Ba2ScO3 [Immm], ε_[001] = +0.75%, uniaxial by r2SCAN => min. optical phonon freq. at Γ (imag. as negative) 83.48 cm⁻¹
La2AlSi2 [Immm] by PET-OMat-S (machine-learned potential) => min. optical phonon freq. at Γ (imag. as negative) 69.91 cm⁻¹
Cs2TlVSe4 [I-42m], ε_[110] = -1.5%, uniaxial by PBEsol => min. optical phonon freq. at Γ (imag. as negative) 31.64 cm⁻¹
BaMg4Ga2Al [P4/mmm] by r2SCAN => min. optical phonon freq. at Γ (imag. as negative) 86.28 cm⁻¹
Zn3Sc2O6 [R3m] by r2SCAN => min. optical phonon freq. at Γ (imag. as negative) 64.65 cm⁻¹, directionally averaged lattice thermal conductivity κ_L at 300 K 11.05 W m⁻¹ K⁻¹, phonon thermal conductivity κ_ph in the plane normal to c at 300 K 13.20 W m⁻¹ K⁻¹, average κ_L at 300 K (isotopically pure) 11.36 W m⁻¹ K⁻¹
Ca2InGaN2 [P4mm], under 3 GPa pressure by SevenNet-0 (machine-learned potential) => min. optical phonon freq. at Γ (imag. as negative) 74.36 cm⁻¹
Co4PtNi [P6/mmm], under 3 GPa pressure by r2SCAN => min. optical phonon freq. at Γ (imag. as negative) -68.42 cm⁻¹
RbAgCaH4 [I4mm] by r2SCAN => min. optical phonon freq. at Γ (imag. as negative) -511.6 cm⁻¹, average ε_∞ 3.923, zero-frequency electronic refractive index (directional average) 1.981, linear birefringence (e-ray index minus o-ray index) -0.154
L12 Au3Ni [Pm-3m] by EAM (force field) => min. optical phonon freq. at Γ (imag. as negative) 82.92 cm⁻¹
KGaSe2 [C2/c], under biaxial strain of +1.6% in the (001) plane by PBEsol => min. optical phonon freq. at Γ (imag. as negative) 26.14 cm⁻¹, average ε_∞ 4.706, zero-frequency electronic refractive index (directional average) 2.169
C10H2I2O2S2 [P21/c], under 4.5 GPa pressure by CHGNet 0.3.0+D3(BJ) (machine-learned potential) => min. optical phonon freq. at Γ (imag. as negative) -26.14 cm⁻¹
CdZnSi2SbP3 [P1], under 8 GPa pressure by MACE-MPA-0 (machine-learned potential) => min. optical phonon freq. at Γ (imag. as negative) 48.08 cm⁻¹
tungsten trioxide (WO3) [P4/nmm] by vdW-DF3-opt1 => min. optical phonon freq. at Γ (imag. as negative) -158.7 cm⁻¹
Ba3Sr3P3ICl2 [Cm] by PBEsol => min. optical phonon freq. at Γ (imag. as negative) 58.69 cm⁻¹
huanzalaite (magnesium tungstate), under biaxial strain of +0.8% in the (001) plane by PBEsol => min. optical phonon freq. at Γ (imag. as negative) 95.00 cm⁻¹, average ε_∞ 4.387, zero-frequency electronic refractive index (directional average) 2.094; vs measured: unstrained MgWO4 (P2/c): refractive index 2.167 (at 1064 nm, greatest principal value, prisms)
SnGeSi6 [Pmm2], at 4 GPa by PET-OMAD-S (machine-learned potential) => min. optical phonon freq. at Γ (imag. as negative) 56.16 cm⁻¹
Mg6Bi2N [Fm-3m] by WC => min. optical phonon freq. at Γ (imag. as negative) 69.45 cm⁻¹
Ga4CN2O [I-42m], using the Al4CN2O cell parameters by PBEsol => min. optical phonon freq. at Γ (imag. as negative) 167.0 cm⁻¹, average ε_∞ 5.992, zero-frequency electronic refractive index (directional average) 2.448, linear birefringence (e-ray index minus o-ray index) -0.003
Ti2ZrVGe2 [P-4m2] by PBEsol => min. optical phonon freq. at Γ (imag. as negative) 108.8 cm⁻¹
Ta2TiIr [Fm-3m] by rVV10 => min. optical phonon freq. at Γ (imag. as negative) 146.8 cm⁻¹
GaB2P3 [P3m1] by HSE06 => min. optical phonon freq. at Γ (imag. as negative) 112.9 cm⁻¹
Sc2MnAuC [P4/mmm] by PBEsol (remark: not the ground state; doubtful: the cells may be in different spin or electronic states, so their differences needn't come from the stated change) => min. optical phonon freq. at Γ (imag. as negative) 73.54 cm⁻¹
Cs2LiInCl6 [P-3m1] by PET-OMat-S (machine-learned potential) => min. optical phonon freq. at Γ (imag. as negative) 27.66 cm⁻¹
3R-NbSe2 [R3m] by r²SCAN+D3(BJ) => min. optical phonon freq. at Γ (imag. as negative) 134.3 cm⁻¹
VFe4Pd [F-43m], using the NbFe4Pd cell parameters by PBEsol (remark: doubtful) => min. optical phonon freq. at Γ (imag. as negative) 138.2 cm⁻¹
HfPt2Se6 [R-3], using the HfPt2S6 cell parameters by r²SCAN+D3(BJ) => min. optical phonon freq. at Γ (imag. as negative) -56.82 cm⁻¹
MgZn5CdS7 [Cm] by r2SCAN => min. optical phonon freq. at Γ (imag. as negative) 43.31 cm⁻¹
layered hexagonal MgMoN2, under biaxial strain of +4.5% in the (10-10) plane, other dimensions fixed by HSE06 => min. optical phonon freq. at Γ (imag. as negative) 94.83 cm⁻¹
Ir5Pt [Cmmm], under biaxial strain of +1% in the (001) plane by PBEsol => min. optical phonon freq. at Γ (imag. as negative) 103.1 cm⁻¹
GeSiO4 [Cmmm] by PBEsol => min. optical phonon freq. at Γ (imag. as negative) 181.5 cm⁻¹, directionally averaged lattice thermal conductivity κ_L at 300 K 48.62 W m⁻¹ K⁻¹, average κ_L at 300 K (isotopically pure) 51.00 W m⁻¹ K⁻¹
AgCaAsS4 [I-4] by BEEF-vdW => min. optical phonon freq. at Γ (imag. as negative) 46.87 cm⁻¹
Ca2IrPtN2 [Pmmm] by SevenNet-l3i5 (machine-learned potential) => min. optical phonon freq. at Γ (imag. as negative) 48.15 cm⁻¹